Crystal  Symmetry  Functional  m_spin(V) [Bohr magnetons]  experimental value
MoO5V  P4/n, tetragonal  HSE06  0.66  ordered moment = 0.41 μB (for V, 2 K, neutron powder diffraction)
L21 GeRu2V  -  r2SCAN0  1.13  -